{"compound": "In1 O3 W1", "space_group": "Fd-3m", "method": "r2SCAN", "magnetic moment [μB per atom]": 0.16}
{"compound": "Ca4 Mg1 S5", "space_group": "I4/m", "system": "wavelength: 248, thickness: 2000, diameter: 50, bias: 3, gap: HSE06, bands: semilocal", "method": "a photodiode's simulation (drift-diffusion, with HSE06's gap and AMSET on r2SCAN's bands)", "photodiode f_3dB [GHz]": 1.68, "QE at 248 nm [%]": 100, "bandwidth-efficiency product [GHz]": 1.68, "saturation photocurrent per unit area [A/cm²]": 224.0}
{"compound": "V2GeN", "space_group": "P63/mmc", "system": "double counting: fixed, bands: r2scan, kelvin: 600", "method": "r2SCAN+DMFT at 600 K with no U on the anions and a fixed double counting, paramagnetic", "energy gap from paramagnetic DMFT [eV]": 0.0, "effective mass enhancement from dynamical mean-field theory": 1.28, "γ_DMFT per f.u. [mJ/(mol K²)]": 12.0, "largest long-time local moment (z component, paramagnetic DMFT) [Bohr magnetons]": 0.25, "largest DMFT instantaneous local moment m_inst along the spin quantisation axis [Bohr magnetons]": 1.82, "experimental value": "V2GeN (P63/mmc): band gap = 0 eV (metallic, no gap)"}
{"compound": "Se3 Sr2", "space_group": "I4₁md", "system": "at p = 2 GPa", "method": "PBEsol", "remark": "without LO-TO splitting", "highest-frequency Γ mode without LO–TO splitting [cm-1]": 233}
{"compound": "Ge4 La5 Y1", "space_group": "P1", "method": "r2SCAN", "computed band gap [eV]": 0.00}
{"compound": "Cl7 In2 Rb1 Sn2", "space_group": "Imm2", "method": "r2SCAN+rVV10", "average volume per atom [Å3/atom]": 32.6}
{"compound": "Al1 B10 Mg4", "space_group": "P6/mmm", "method": "r2SCAN", "electric field gradient V_zz at Al [×10²¹ V/m²]": 0.15, "EFG asymmetry (Al)": 0.00, "abs(C_Q) for Al [MHz]": 0.530, "highest Al NQR frequency [MHz]": 0.159}
{"compound": "C12H16NiO2S8", "space_group": "P-1", "method": "r2SCAN+rVV10", "mean Bader atomic volume of nickel [Å³]": 14.3, "mean Bader atomic volume of hydrogen [Å³]": 6.5, "mean Bader atomic volume of carbon [Å³]": 8.7, "mean Bader atomic volume of oxygen [Å³]": 12.0, "mean Bader atomic volume of sulfur [Å³]": 25.8}
{"compound": "Au2 Hf1 In1", "space_group": "P4/mmm", "method": "r2SCAN", "absolute local spin moment on Hf including SOC [Bohr magnetons]": 0.27}
{"compound": "CaRhSi", "space_group": "P21/c", "method": "r2SCAN", "shortest Rh–Si distance [Å]": 2.32, "shortest Ca–Rh distance [Å]": 2.94}
{"compound": "Ca1 O4 Ru1", "space_group": "I4₁/a", "system": "+1% equibiaxial strain in (001)", "method": "PBEsol+DMFT", "largest local d moment surviving at long times in the paramagnet [Bohr magnetons]": 1.248, "largest instantaneous d-shell magnetic moment [Bohr magnetons]": 1.936}
{"compound": "Ba2 Ni3", "space_group": "P-3m1", "method": "r2SCAN+rVV10", "computed band gap [eV]": 0.00}
{"compound": "Mn1 O8 P2 Zn2", "space_group": "P-1", "method": "HSE06", "maximum magnitude of the atomic-sphere moment μ(Mn) [Bohr magnetons]": 4.17}
{"compound": "Br18 Cs1 Er1 Ta6", "space_group": "P-31c", "method": "r2SCAN+rVV10", "ab-plane effective electron mass [m_e]": 7.7, "effective electron mass in the c direction [m_e]": 3.1}
{"compound": "cubic LaSe(100)/chalcopyrite MgGeAs₂(001)", "method": "r2SCAN+rVV10", "remark": "this method failed a lab check: work of separation", "interface separation energy [J/m2]": 1.44}
{"compound": "Ho1 Rb1 Se2", "space_group": "R-3m", "system": "(0001)-oriented surface, terminated by half a layer of Rb over Se, from the bulk band edges", "method": "r2SCAN+rVV10", "remark": "The ionisation energy lies outside the usual range, so it may be wrong; 4f levels left out", "surface electron affinity χ [eV]": -0.55}
{"compound": "Au1 Te2 Y1", "space_group": "Amm2", "method": "r2SCAN+rVV10", "Y 4d electron count per atom (filled states)": 2.0, "Au 5d electron count per atom (filled states)": 9.6, "centroid of the occupied Au 5d PDOS (E_F = 0) [eV]": -4.42, "Te 5s electron count per atom (filled states)": 1.8, "centroid of the occupied Te 5s PDOS (E_F = 0) [eV]": -11.29, "Te 5p electron count per atom (filled states)": 4.5}
{"compound": "As4 Hf4 Ir1 Rh3", "space_group": "P-43m", "method": "PBEsol", "compression modulus [GPa]": 171}
{"compound": "Y2NiOs3", "space_group": "R-3m", "method": "HSE06", "computed band gap [eV]": 0.00}
{"compound": "As1 Sb1", "space_group": "R-3m", "method": "r2SCAN+rVV10", "As 4p electron count per atom (filled states)": 3.4, "centroid of the occupied As 4p PDOS (E_F = 0) [eV]": -3.78}
{"compound": "Sr5Mg4NiMn6Pt4O30", "space_group": "C2/m", "method": "r2SCAN", "volumetric mass density [g/cm^3]": 5.48, "decomposition energy ΔE_d (compound minus competing phases) [meV/atom]": 23, "cohesion energy [eV/atom]": 5.04}
{"compound": "Be2GeSiAs4", "space_group": "I-4", "system": "(110) surface, ending in BeGeAs2 over As, from the bulk band edges", "method": "r2SCAN", "valence band maximum below the vacuum level [eV]": 5.25}
{"compound": "Rb2 S4 Se1 Th1 Zn2", "space_group": "Cmcm", "system": "start: r²SCAN", "method": "GW (G0W0 from r2SCAN)", "computed band gap [eV]": 2.89}
{"compound": "Ag1 O1 S1 Sb1", "space_group": "Pbcm", "system": "Sb-121 Moessbauer spectrometry", "method": "r2SCAN", "⟨δ⟩ relative to InSb [mm/s]": -6.06}